Reported measurements

According to lab measurements, Sn (diamond structure, Fd-3m, 8 atoms per cell) has a unit cell volume of 273.2 Å³. In the laboratory, LaGa2 (P6/mmm, Z = 1, 293 K, diffraction) shows a unit cell volume of 71.16 Å³. In the laboratory, GdAl20Cr2 (Fd-3m, 184 atoms per cell, 293 K, diffraction) shows a unit cell volume of 3023 Å³. In the laboratory, TbBe13 (Fm-3c, 112 atoms per cell) shows a unit cell volume of 1077 Å³. According to lab measurements, Te2Ru (Pa-3, Z = 4, diffraction) has a unit cell volume of 257.3 Å³. According to lab measurements, CHO (P-1, Z = 10, 160 K, diffraction) has a unit cell volume of 289.2 Å³. According to lab measurements, Er3GaS6 (Cmc21, 40 atoms per cell, diffraction) has a unit cell volume of 869.9 Å³. According to lab measurements, HgSe (zinc blende, F-43m, 8 atoms per cell) has a unit cell volume of 224.1 Å³.